First-principles data

When RbCa2InBr6 (Amm2) is calculated with r2SCAN with spin-orbit coupling, the r2SCAN spin splitting at the valence band maximum is 5 meV, the spin splitting at the bottom of the conduction band with the r2SCAN meta-GGA is 8 meV, the r²SCAN conduction-band-edge Rashba constant is 0.14 eV Å, the r²SCAN single-axis weight of the spin polarisation at the bottom of the conduction band is 90 %, the overall single-axis fraction of the CBM spin texture (r2SCAN) is 90 % and the ΔE_valley (VBM, r2SCAN) is 0.000 meV.
We ran r2SCAN+rVV10 on SrPtAs (P-6m2) and found that its computed band gap Eg is 0.00 eV. In experiments on SrPtAs (P63/mmc), the band gap is 0 eV (a metal, no gap).
When the (110) surface of TaNb3 (Fm-3m) (4.7 Å film) is calculated with PBE, the average nearest-neighbor distance ⟨dNN⟩ is 2.707 angstrom, the height difference between the highest and lowest nuclei in the film is 2.213 angstrom and the min. internuclear distance is 2.706 angstrom.
When ordered Ga0.75Al0.25 (Pm-3m) is calculated with r²SCAN, the atomic volume is 17.2 Å^3/atom.
We ran r²SCAN on In3AsS3 (Amm2) and found that its volumetric mass density is 4.34 g/cm³, its decomposition energy (negative if stable) is 55 meV/atom and its cohesive energy per atom is 3.31 eV per atom.
When MgAu2Zn (Fm-3m) is calculated with PBE, the volumetric mass density is 11.81 g/cm³, the decomposition energy (negative if stable) is -10 meV/atom, the cohesive energy per atom is 2.60 eV per atom and the total DOS at the Fermi energy is 0.26 per eV per atom.
When Ni5Cu2 (Immm) is calculated with r²SCAN, the maximum atomic magnetic moment μ_max is 0.75 μB, the saturation magnetization is 0.49 T, the absolute DOS spin polarization at EF is 71 % and the energy advantage of parallel spin alignment over the best alternative arrangement is 16 meV per magnetic atom.
When Hf2TiC3 (P-3m1) is calculated with vdW-DF-cx, the atomic volume is 11.6 Å^3/atom.
When SrPdH2 (P4/mbm) is calculated with r²SCAN, the decomposition energy (negative if stable) is 26 meV/atom and the total DOS at the Fermi energy is 0.10 per eV per atom.
When rhombohedral NaAsF6 is calculated with r²SCAN, the atomic volume is 13.6 Å^3/atom.
When LaB3O6 (R3) (no spin) is calculated with PBE, the bulk modulus B0 is 155 GPa.
We ran r2SCAN+rVV10 on CsAuCl3 (I-42m) (no spin) and found that its atomic volume is 36.3 Å^3/atom. As measured, CsAuCl3 (Fm-3m) has a volume of 28.61 Å³/atom (diffraction).
When GaBP2 (P-4m2) (on the lattice of GaBAs2) is calculated with PBEsol (remark: doubtful), the static k value is 13.1.
When CsIO3 (R3m) is calculated with PBE, the computed direct gap Eg^dir is 3.18 eV. Measurements on CsIO3 (R3m) find a band gap of 4.2 eV (powder).
We ran MEAM (force field) on fluorite-type PtAl2 (+4.5% biaxial strain in the (110) plane) and found that its energy relative to the unstrained structure is -59.80 meV/atom and its average in-plane stress (tensile positive) is -15.00 GPa.
When NdV2O6(IO3) (Pbcm) is calculated with r²SCAN, the E_f is -2.24 eV per atom.